First-principles data

triclinic intermetallic Hf2Ti4TaNb2 (P-1) was studied in r²SCAN, where its Ti–Nb nearest-neighbor distance equals 2.70 Å, its first-neighbor distance r(Ti–Ti) equals 2.75 Å, its Ti–Ta nearest-neighbor distance equals 2.80 Å and its Hf–Ti nearest-neighbor distance equals 2.86 Å.

Within r²SCAN+rVV10, BSe2 (P21/c) is found to have a ΔE_hull of 0.0 meV atom⁻¹, a cohesive energy (E_coh) of 4.07 eV/atom and a ρ of 3.90 g/cc.

triclinic ScPSe2S2 (P-1) was studied in r²SCAN with spin–orbit coupling, where its intrinsic conductivity normalised by the relaxation time τ at 900 K equals 0.00062 ×10¹⁸ per Ω m s.

Within r²SCAN+U+rVV10, trigonal Ni16O17H2 (P-3m1) is found to have a calculated band gap of 3.48 eV.

Within SevenNet-0 (machine-learned potential), monoclinic intermetallic W2Co3Cu2Ni (C2) is found to have a highest Gamma-point phonon wavenumber of the calculated cell of 310.2 1/cm and an E_mix (ref. W2Co3Ni3 and W2Co3Cu3, both R32) of 6.205 meV atom⁻¹.

Within r²SCAN, orthorhombic ruthenium silicide Ru5Si3 (Pbam) is found to have a ρ of 9.52 g/cc, a decomposition energy (negative if stable) of 38 meV atom⁻¹, a cohesive energy (E_coh) of 6.14 eV/atom and a total DOS at the Fermi energy of 0.66 per eV per atom.

Conduction-band electrons in orthorhombic barium calcium oxide BaCaO2 (Pnma) was studied in r²SCAN with spin–orbit coupling, where its (S²σ/τ)_max at T = 300 K equals 4.0 ×10¹⁰ W/(m K² s), its (S²σ/τ)_max at T = 600 K equals 12 ×10¹⁰ W/(m K² s) and its (S²σ/τ)_max at T = 900 K equals 25 ×10¹⁰ W/(m K² s).

Within r²SCAN, tetragonal intermetallic MgHf2Zr3 (P4/mmm) is found to have a Bader partial charge averaged over Mg sites of 0.98 e, a Bader partial charge averaged over Hf sites of -0.15 e and a Bader partial charge averaged over Zr sites of -0.23 e.

the cubic intermetallic ScRuPdGa(100) surface (F-43m) (top layer ScGa, then RuPd) was studied in r²SCAN, where its WF equals 3.29 eV.

Within r²SCAN, the (0001) surface of Ca4V2O9 (P-3c1) (ending in Ca over 3 O, from the bulk band edges) is found to have an E_vac − E_CBM of 1.36 eV.

monoclinic thallium iron selenide TlFeSe2 (C2/m) (-2% [010] uniaxial strain) was studied in PBEsol+DMFT (remark: not the ground state), where its highest long-lived on-site d-electron moment in the paramagnetic (PM) phase equals 0.973 μ_B, its maximum instantaneous local moment of a d shell equals 2.055 μ_B and its quasiparticle mass enhancement equals 1.989.

Within HSE06, trigonal aluminum titanium tantalum oxide AlTiTaO6 (P321) is found to have a calculated band gap of 4.60 eV.

CsK2HgCl5 (Immm) was studied in r²SCAN+rVV10, where its ΔE_hull equals 26 meV atom⁻¹, its cohesive energy (E_coh) equals 2.93 eV/atom, its ρ equals 3.46 g/cc and its heat of formation with spin-orbit effects included equals -1.822 eV/atom.

BaCaGa4O8 (P-31m) was studied in HSEsol, where its net magnetic moment μ equals 0.00 Bohr magnetons per atom.

Within r²SCAN with spin–orbit coupling, tetragonal intermetallic Cr2FeIr9 (P4/mmm) is found to have a MCA constant of 3.34 MJ/m³, a magnetocrystalline anisotropy energy of 1.1 meV per magnetic atom, an anisotropy field of 21 T, a magnetic hardness parameter of 5.02, a BH_max limit of 33 kJ/m³ and a spin magnetization of 0.41 T.

Within HSE06, orthorhombic intermetallic MnFeZn4 (Immm) is found to have an enthalpy of formation of -0.01 eV/atom.

rhombohedral Al2C3N6 (R-3c) was studied in r²SCAN, where its percentage of the positive CTE contribution offset by negative-Grüneisen modes at 300 K (r2SCAN) equals 15 % and its mean linear thermal expansion coefficient at 300 K within the full quasi-harmonic approximation (r2SCAN) equals 5.6 10⁻⁶/K.

orthorhombic palladium tin telluride Pd4SnTe (Cmcm) was studied in HSE06, where its calculated band gap equals 0.00 eV.

Within r²SCAN, hexagonal yttrium nickel arsenide YNi6As4 (P-6m2) is found to have an unscreened Drude plasma energy of 3.38 eV, a minimum unscreened ħω_p over polarizations of 2.98 eV, a position of the lowest plasmon resonance of 19.33 eV, a solar absorptance of an opaque sample of 46 %, a fraction of daylight transmitted by a 10-nm-thick film of 31 % and an energy width ΔE of the hyperbolic window of 0.00 eV.

Within r²SCAN, tetragonal dysprosium indium germanide Dy2InGe2 (P4/mbm) is found to have a mean atomic volume of 22.5 Å³/atom. In experiments on Dy2InGe2 (P4/mbm), the volume is 22.20 Å³/atom (120 K, diffraction).

orthorhombic HfInSbS5 (Pnma) was studied in r²SCAN, where its mean atomic volume equals 22.7 Å³/atom.

Within r²SCAN+U, triclinic V3O4F2 (P-1) is found to have a ΔE_hull of 26 meV atom⁻¹ and a ρ of 4.41 g/cc.

Within PBEsol+DMFT at 600 K, cubic perovskite BaMoO3 (Pm-3m) (double counting: following, bands: pbesol, kelvin: 600) is found to have a magnetic-ion contribution to the states at the poorer edge of the DMFT gap (0 if there is no gap or a wide band sets it) of 0.00 %.

Within vdW-DF-C09, a slab cut parallel to the (001) plane of lanthanum aluminum germanide LaAlGe2 (approximately 7 Å thick, indexed in the ordered unit cell, with Cu on the outermost Al sites) is found to have a density of electronic states g(E) within roughly 0.2 eV on either side of the Fermi level of 0.453 states/eV per atom.

The As 3d core level of CaAl2Si2-type Mg2BaAs2 (P-3m1) (reference: arsenic, in space group 166) was studied in r²SCAN, where its binding energy relative to the valence band maximum equals 39.35 eV, its binding energy shift ΔE_B equals -2.35 eV, its initial-state component of the XPS chemical shift equals -2.86 eV and its screening contribution to the core-level shift equals 0.51 eV.

A Cl vacancy defect (Vac_Cl) in cubic sodium cadmium chloride Na6CdCl8 (Fm-3m) (reduced coordinates (0.24, 0, 0), position 24e) was studied in r²SCAN with HSE06 band edges (remark: further charges may be stable), where its no-phonon line energy for hole trapping by the defect in charge state -1 equals 4.05 eV, its reorganisation energy λ for hole capture by a centre of charge -1 equals 1.71 eV, its mean phonon energy of the q → q + 1 hole-capture transition with q = -1 equals 17 meV, its lower bound on the Huang–Rhys factor S for hole capture in charge state -1 equals 99.3, its classical hole capture barrier (q = -1) equals 0.80 eV and its PL peak position for radiative hole capture by the -1 charge state equals 2.34 eV.

rhombohedral rubidium neptunium oxide Rb12NpO7 (R-3) was studied in r²SCAN+rVV10, where its interstitial electron count per f.u. equals 0.44.

GdIn4 (P21/m) was studied in PBEsol (remark: without LO-TO splitting), where its highest phonon wavenumber at q = 0 (without LO–TO splitting) equals 140 1/cm.

orthorhombic tungsten manganese boride W3MnB3 (Cmcm) was studied in r²SCAN, where its mean atomic volume equals 10.4 Å³/atom.

orthorhombic Li3PSe4 (lithium tetraselenophosphate) (Pmn2_1) was studied in HSE06, where its calculated direct gap E_g,dir equals 3.016 eV and its m_h* (harmonic average over directions) equals 1.089 m_e.

Within r²SCAN+rVV10, KCuTiTe3 (P21/m) is found to have a calculated band gap of 0.00 eV.

Within r²SCAN, hexagonal Ti4GeSbN2 (P-6m2) is found to have a DOS(E_F) (with SOC) of 0.80 per eV per atom.